Mercury
Ionization energy: 1007 kJ/mol

Actinium
Ionization energy: 519 kJ/mol

Sodium
Ionization energy: 496 kJ/mol

Cesium
Ionization energy: 376 kJ/mol